MoGeSi (space group No. 107), -0.75% biaxial strain in the (001) plane
functional: GGA-PBEsol
V/N: 13.9 A^3/atom

Al2SnTe4 (space group R-3m)
functional: GGA-PBEsol
formation energy per atom: -0.28 eV atom⁻¹

c-boron monophosphide, -1.2% biaxial strain in the (001) plane
functional: GW (G0W0 from PBE)
calculated band gap E$_g$: 1.76 eV
experimental value: unstrained BP (F-43m): band gap = 2.1 eV

FeCo$_3$ (space group No. 25), +1% biaxial strain in the (001) plane
functional: GGA-PBE
density of states within about 0.2 eV of the Fermi energy: 1.120 states/eV per atom
average Fermi velocity: 2.223 10⁵ m/s
spin polarization near the Fermi level: -60.19 %
largest atomic spin magnetic moment: 2.449 μB

ordered Al$_{0.5}$Ga$_{0.5}$N (space group No. 166)
functional: HSE
calculated minimum vertical band gap: 4.258 eV

PbHgF$_6$ (space group No. 148)
functional: r²SCAN
V/N: 16.0 A^3/atom

Ti$_2$Fe$_2$Ru$_2$SnSb (space group No. 166), double counting: fixed, kelvin: 600
functional: PBEsol+DMFT at 600 K with a fixed double counting, paramagnetic
DMFT gap in the paramagnetic phase: 0.0 eV
mass enhancement m*/m from DFT+DMFT: 2.2
DMFT electronic specific heat coefficient per formula unit: 61.4 mJ/(mol K²)
maximum persistent local moment μ$_{loc}$ (one Cartesian component, paramagnetic DMFT): 0.8 μB
largest instantaneous local magnetic moment along one axis from DMFT: 1.81 μB

LiAg$_2$VO$_4$ (space group No. 7)
functional: r²SCAN
formation energy per atom: -1.68 eV atom⁻¹

BeBrF (space group No. 20)
functional: r²SCAN+rVV10
exfoliation energy per unit area: 12.3 meV/Å^2

PdRuO$_4$ (space group No. 65), double counting: following, kelvin: 600
functional: PBEsol+DMFT at 600 K
magnetic-ion character at the poorer band edge in DMFT, set to 0 if gapless or if a wide band determines the gap: 0.0 %

ordered Sc$_{0.25}$In$_{0.25}$Al$_{0.5}$N (space group No. 99)
functional: GGA-PBEsol
remark: doubtful
orientationally averaged electronic relative permittivity ε$_r$,∞: 8.309
direction-averaged n(0): 2.883

PbZrS$_3$ (space group No. 62)
functional: r²SCAN+rVV10
formation energy per atom: -1.33 eV atom⁻¹